Simulation summary

DFT-HSE06 run on monoclinic Sb3 Se6 Te1 (P21/m, No. 11) finished: calculated band gap in the presence of spin-orbit coupling = 0.00 eV
DFT-HSE06 run on triclinic B4 Cu1 Li6 O10 (P-1, No. 2) finished: maximum absolute site-projected moment within Cu spheres = 0.75 Bohr magnetons
r2SCAN+rVV10 run on rhombohedral S1 Se3 Sr4 (R-3m, No. 166) finished: B/G = 1.51, longitudinal wave speed c_L = 4.58 km s⁻¹, transverse speed of sound = 2.72 km s⁻¹, Debye velocity = 3.01 km s⁻¹, T_Debye = 290 K, lower limit of lattice thermal conductivity = 0.58 W/(m·K)
derived from HSE06, and from the study of self-trapping (r2SCAN+rVV10, with the carrier's self-interaction removed), with any spin-orbit correction run on monoclinic Cs12 F1 H11 S6 Se4 Te1 (Pm, No. 6) finished: calculated E_g (incl. any SOC shift) − STH level depth = 2.30 eV
DFT-r2SCAN run on CaMgSi (F-43m) finished: E_above_hull = 91 meV/atom, cohesive energy per atom = 3.23 eV atom⁻¹, mass density = 2.01 g/cm³
DFT-r2SCAN run on Sr3Ni2Sn3 (C2/m) finished: worst-axis resistivity scaling figure of merit ρ_0 × λ = 43.8 ×10⁻¹⁶ Ω m²
r2SCAN+rVV10 run on Ba3InSe4Cl (I4/mcm) finished: elastic stiffness constant C11 = 59.6 GPa, elastic stiffness constant C12 = 22.7 GPa, elastic stiffness constant C13 = 28.7 GPa, elastic stiffness constant C33 = 72.0 GPa, elastic stiffness constant C44 = 27.0 GPa, elastic stiffness constant C66 = 22.6 GPa
DFT-r2SCAN run on NaLuP2S6 (P-1), (-112) surface, ending in S (out of 3 S) over S, 2 S (out of 3 S) and S, from the bulk band edges finished: conduction band minimum below the vacuum level = 3.51 eV
r2SCAN+rVV10 run on β-gallium(II) sulfide finished: Ga-projected mean phonon frequency = 177 cm-1, S-projected mean phonon frequency = 270 cm-1
HSE06 with spin–orbit coupling run on monoclinic strontium metaniobate, conduction electrons finished: peak relaxation-time-normalized power factor at room temperature = 11 ×10¹⁰ W/(m K² s), peak relaxation-time-normalized power factor at 600 K = 28 ×10¹⁰ W/(m K² s), peak relaxation-time-normalized power factor at 900 K = 43 ×10¹⁰ W/(m K² s)
r2SCAN+rVV10 run on amorphous Ta65Al27Hf8 oxide (remark: a learned potential made the glass) finished: ρ = 6.78 g/cm³
DFT-r2SCAN run on trigonal Al2 Zn1(10-10) surface (P-3m1, No. 164) finished: surface energy γ = 0.89 J m⁻²
DFT-r2SCAN run on rhombohedral Pt3 Ti2 Zn2 (R-3m, No. 166) finished: imaginary dielectric function ε_2 (interband only) at 3 eV = 14, imaginary dielectric function ε_2 (interband only) at 5 eV = 11
r2SCAN+rVV10 run on monoclinic Br3 Cs1 Rb1 Tl1 (P21/m, No. 11) finished: energy offset between the first and second valence bands = 0.02 eV
DFT-r2SCAN run on monoclinic silver(I) carbonate (C2/c, No. 15) finished: volume per atom = 12.9 Å³/atom; vs measured: Ag2CO3 (P21/m): volume = 12.57 Å³/atom (diffraction)
r2SCAN+U+rVV10 run on monoclinic Cl8 Fe1 Mg3 (C2/m, No. 12) finished: E_above_hull = 1 meV/atom, mass density = 2.59 g/cm³